Q: What does DFT-PBEsol give for barium titanium tin oxide (Ba3TiSn2O9) (P-3m1)?
A: The ΔEf is -2.6 eV/atom.

Q: What does DFT-HSE06 give for CO2 (C2/m)?
A: The ΔEf is -0.8 eV/atom.

Q: What does DFT-r2SCAN give for the Ba-Cu compound BaCu3 (P6_3/mmc)?
A: The ΔEf is 0.0 eV/atom.

Task: estimate the r2SCAN+rVV10 result for SrLa2As2 (P4/mbm).
Answer: ΔEf -1.4 eV/atom

Task: estimate the BLYP result for LiOH (P4/nmm).
Answer: ΔEf -1.6 eV/atom
In experiments on it, the formation enthalpy is -487.4 kJ/mol (powder, 298.15 K, solution calorimetry in water).

Q: What does DFT-r2SCAN give for the Ba-Sr-Zn compound Ba2Sr2Zn (I4/mmm)?
A: The ΔEf is -0.1 eV/atom.

Task: estimate the r2SCAN+rVV10 result for Tl2UBr5Cl (I4mm).
Answer: ΔEf -1.4 eV/atom

Q: What does DFT-PBEsol give for ordered Be2Si0.5Ge0.5 (R-3m)?
A: The ΔEf is 0.2 eV/atom.

Task: estimate the r2SCAN+U+rVV10 result for rubidium cobalt molybdenum chloride (RbCoMoCl6) (C2).
Answer: ΔEf -1.4 eV/atom

Q: What does DFT-r2SCAN give for tantalum nickel arsenide (TaNiAs2) (Pnma)?
A: The ΔEf is -0.5 eV/atom.

Task: estimate the DFT-r2SCAN result for trigonal Se.
Answer: ΔEf 0.0 eV/atom
Experiment gives Se (amorphous, vitreous) a formation enthalpy of 5 kJ/mol (298 K).

Q: What does r2SCAN+rVV10 give for K2PdPo2 (Immm)?
A: The ΔEf is -0.8 eV/atom.

Q: What does r2SCAN+U give for lithium iron oxide (Li7Fe5O12) (C2)?
A: The ΔEf is -1.9 eV/atom.

Task: estimate the DFT-r2SCAN result for the La-Rh-Ag-Sn compound LaRhAgSn2 (P4/nmm).
Answer: ΔEf -0.7 eV/atom

Task: estimate the vdW-DF3-opt1 result for the Sr-Ir-Ga-Sn compound Sr2Ir2GaSn (P4mm).
Answer: ΔEf -0.5 eV/atom

Q: What does DFT-r2SCAN give for ordered Hf0.25Ti0.75Zn2 (P3m1)?
A: The ΔEf is -0.3 eV/atom.

Task: estimate the r2SCAN+U result for lithium iron rhodium oxide (Li3Fe2RhO6) (C2/m).
Answer: ΔEf -1.8 eV/atom

Q: What does DFT-HSE06 give for CaYAuAg (F-43m)?
A: The ΔEf is -0.5 eV/atom.

Q: What does DFT-r2SCAN give for Y4GaSbN (Cmcm)?
A: The ΔEf is -1.1 eV/atom.

Task: estimate the r2SCAN+rVV10 result for manganese titanium selenide (MnTiSe4) (P2/m).
Answer: ΔEf -1.0 eV/atom

Q: What does DFT-r2SCAN give for ordered Ga0.2Sc0.8N (R-3m)?
A: The ΔEf is -1.8 eV/atom.

Task: estimate the DFT-r2SCAN result for V5Ge (Cmmm).
Answer: ΔEf -0.2 eV/atom

Q: What does DFT-r2SCAN give for Cd2Zn4S2Te3Se (Cm)?
A: The ΔEf is -0.7 eV/atom.

Task: estimate the DFT-r2SCAN result for a disordered solid solution of InGaO3 (R-3c).
Answer: ΔEf -1.9 eV/atom